* beta-InSe (P63/mmc): r²SCAN+rVV10 calculated direct band gap 0.85 eV; vs measured: band gap 1.28 eV
* La2Rh4PdSb3 (P-4m2): r²SCAN reflectance at 450 nm 43 %, reflectance at 550 nm 46 %, reflectance at 633 nm 50 %, reflectance at 650 nm 50 %
* defect chalcopyrite CdGa2S4 (I-4, #82): PBE+D3 formation energy from the elements -0.72 eV atom⁻¹
* TiVCr (I4mm): r²SCAN Ti 3d electron count per atom (filled states) 2.9, band center ε_3d − EF of occupied Ti states -1.47 eV, V 3d electron count per atom (filled states) 3.9, band center ε_3d − EF of occupied V states -1.44 eV, Cr 3d electron count per atom (filled states) 5.2, band center ε_3d − EF of occupied Cr states -1.74 eV
* Ca2MnO4 (I4_1/acd, #142), Ca diffusion via vacancies, ion charge: 2, path: the easiest that leads in all three directions: r²SCAN+U on a learned potential's paths 3D migration barrier 4.07 eV
* Rb2Cd(SeO3)2 (R-3m, #166): r²SCAN mean Rb on-site force constant 39 N/m, mean Cd on-site force constant 125 N/m, mean Se on-site force constant 578 N/m, mean O on-site force constant 209 N/m
* Li2SO4·H2O (P2_1, #4): r²SCAN C44 29.8 GPa, C55 18.7 GPa, C66 15.4 GPa, C15 -2.9 GPa, C25 3.7 GPa, C35 2.0 GPa
* Na2UGeSe4 (P2/m): r²SCAN+rVV10 Se 4p electron count per atom (filled states) 4.6, Se 4p-band center vs. VBM (occupied states) -2.72 eV
* ramsdellite TiO2, at 10 GPa: r²SCAN minimum optical phonon frequency ω_min at the Γ point (imaginary modes negative) 102.0 cm⁻¹
* NiTa2H12 (P-1, #2): MS-PBEl (remark: doubtful: it includes the strain energy of another functional's geometry) formation energy from the elements 0.25 eV atom⁻¹
* Fm-3m CeO2(111)/Fm-3m BaSe(100) interface: r²SCAN+rVV10 with HSE06 band edges barrier height for holes going from CeO2 to BaSe -1.96 eV, barrier height for electrons going from BaSe to CeO2 -1.15 eV
* Hf4GaC2P (P-6m2, #187): r²SCAN abs. cross section per particle volume (small sphere in water, 400–700 nm) 15 μm²/μm³, abs. cross section per particle volume (small sphere in water, 700–1350 nm) 5.4 μm²/μm³